C15 LaRu2 (Fd-3m) by optB88-vdW -> average volume per atom 19 Å3/atom [expt.: volume = 19.10 Å³/atom (diffraction)]